DFT results

Np₃O₇F (Cmmm)
functional: r²SCAN+U
electrons per atom (filled shells, F 2p): 5.5
band centre from the valence band top (filled shells, F 2p): -4.43 eV

HfNi₂Ir (P4/mmm)
functional: r²SCAN
plasma frequency: 3.99 eV
rms Fermi velocity: 3.53 ×10⁵ m/s
resistivity times mean free path: 13.4 ×10⁻¹⁶ Ω m²
lowest plasma frequency: 3.78 eV
highest plasma frequency: 4.38 eV
resistivity times mean free path along best axis: 9.66 ×10⁻¹⁶ Ω m²

non-crystalline 62SnO₂–24ZnO–14HfO₂ (mol%)
functional: r²SCAN+rVV10
remark: a learned potential made the glass; this method failed its lab check; its conductivities tend to be low
Allen-Feldman thermal conductivity (100 K): 0.433 W/(m K)
Allen-Feldman thermal conductivity (150 K): 0.579 W/(m K)
Allen-Feldman thermal conductivity (200 K): 0.683 W/(m K)
Allen-Feldman thermal conductivity (250 K): 0.756 W/(m K)
Allen-Feldman thermal conductivity (400 K): 0.871 W/(m K)
Allen-Feldman thermal conductivity (500 K): 0.906 W/(m K)

coesite (SiO₂), -1% isotropic strain within the (100) plane
functional: SevenNet-0 (machine-learned potential)
volume: 11.7 Å³/atom
lab value: unstrained SiO2 (C2/c): volume 11.45 Å³/atom (diffraction)

Zn₂SnSiP₄ (I4̄)
functional: r²SCAN+SOC
valence split off energy: 0.073 eV
valence spin splitting: 0.00 meV
conduction spin splitting: 0.00 meV

RbSmO2 (R-3m), at 300 K
functional: r²SCAN
cubic forces at classical thermal displacements percent of harmonic: 20
four phonon percent of heat carrying phonons scattering: 14
tunnelling percent of conductivity: 2

Y3ScGe2C (Immm)
functional: r²SCAN
states at the Fermi level: 0.068 per eV per atom

KIn2NpI6 (R3)
functional: HSE
calculated least direct gap: 3.00 eV

K₂SnO₂ (P2₁2₁2₁), holes in the valence band
functional: r²SCAN+SOC
Seebeck coefficient at 900 K (doping 1e+18 per cm³): 726 μV/K
Seebeck coefficient at 900 K (doping 1e+19 per cm³): 527 μV/K
Seebeck coefficient at 900 K (doping 1e+20 per cm³): 330 μV/K
Seebeck coefficient at 900 K (doping 1e+21 per cm³): 143 μV/K

Li₁₈ZnNi₃Mn₄(CO₃)₈F₁₈ (P1̄)
functional: r²SCAN
formation energy: -2.31 eV/atom

FeCuZn (Pbcm)
functional: r²SCAN
formation energy: -0.01 eV/atom

Cu₂GaBS₄ (I4̄), Si_Ga
functional: DD-RSH-CAM
remark: further charges may be stable
transition level above valence band (+1/-1): 2.56 eV
transition level below conduction band (+1/-1): 0.97 eV
transition level above valence band (-1/-3): 3.33 eV
transition level below conduction band (-1/-3): 0.20 eV

Tl₂HgSnI₄ (C2/m)
functional: r²SCAN+rVV10 shifted to the HSE06 gap
calculated onset above band gap: 0.33 eV
onset of direct absorption at 10 per μm: 2.87 eV
direct absorption at 589 nm: 0.92 per μm
efficiency of an ideal solar cell 0.5 μm thick by direct absorption: 17.6 %

Nb₄FeP (P4/mcc)
functional: r²SCAN+SOC
spin magnetisation: 0.15 T

La₂Zr₂O₅Se₂ (I4/mmm), conduction electrons
functional: HSE06+SOC
Seebeck coefficient at 600 K (doping 1e+18 per cm³): -571 μV/K
Seebeck coefficient at 600 K (doping 1e+19 per cm³): -375 μV/K
Seebeck coefficient at 600 K (doping 1e+20 per cm³): -198 μV/K
Seebeck coefficient at 600 K (doping 1e+21 per cm³): -65 μV/K

MoPt (Pmma), [001] axis strained uniaxially by +0.5%
functional: r²SCAN
lowest optical phonon at the zone centre (negative if imaginary): 94.67 cm⁻¹

Cs3LiTi7O16 (P1), Ti vacancy, site 1a at 0.2 0.1 0.62
functional: HSE
transition level above valence band (+1/0): 1.40 eV
transition level below conduction band (+1/0): 3.16 eV
transition level above valence band (0/-1): 1.45 eV
transition level below conduction band (0/-1): 3.10 eV

Ca₃Al₂O₆ (I4/mmm)
functional: vdW-DF2
bulk modulus: 132 GPa

V₂C (P3̄m1)
functional: r²SCAN
highest phonon energy: 91 meV

Y₂Ir₂In₃ (C2/m)
functional: r²SCAN
remark: metallic, and in good metals electrons carry most of the heat
bulk over shear modulus: 2.49
longitudinal sound speed: 4.05 km/s
transverse sound speed: 2.07 km/s
mean sound speed: 2.32 km/s
Debye temperature: 248 K
minimum lattice thermal conductivity: 0.59 W/(m K)

Sn5S2Br6 (C2/m)
functional: r²SCAN+rVV10
hole density of states mass: 3.1 m_e
effective density of valence states at 300 K: 1.4e+20 per cm³
distance to the next valence band: 0.09 eV

Ba₂Zn₁₁Mn₂As₂Te₆Se₆ (P222₁)
functional: r²SCAN+rVV10
bulk modulus: 56 GPa

La₃Cr₂AmV₂O₁₂ (P2)
functional: r²SCAN+U
volume: 11.8 Å³/atom

BaNiCr2O8 (R-3)
functional: r²SCAN+U
energy above hull: 31 meV/atom
density: 4.49 g/cm³

molybdenite (MoS₂) (P6₃/mmc), Re_Mo
functional: HSE
remark: the donor level of Re_Mo is probably too deep; shallow levels aren't counted
highest stable charge: 1 e
lowest stable charge: 0 e

RbNiUS4 (P21/m)
functional: r²SCAN
mean Bader charge (Rb): 0.84 e
mean Bader charge (Ni): 0.62 e
mean Bader charge (U): 2.13 e
mean Bader charge (S): -0.90 e

RbGe (P6̄2m)
functional: DFT-LDA
calculated smallest direct gap: 0.968 eV

MnPd₃Cu₂ (P3̄m1)
functional: r²SCAN+SOC
orbital moments (spins along c, Cu): 0.003 μB
orbital moments (spins along a, Cu): 0.002 μB

Ti₂BiS (R3m)
functional: r²SCAN
permittivity at 633 nm (ε1): -3.6
permittivity at 633 nm (ε2): 22

Zr2AgAl (P4/mmm)
functional: HSE
lowest optical phonon at the zone centre (negative if imaginary): 109.3 cm⁻¹

BiMnCl₆ (C2)
functional: r²SCAN+SOC
spin magnetisation: 0.22 T

V4O3F9 (P1)
functional: HSE
calculated least direct gap: 2.82 eV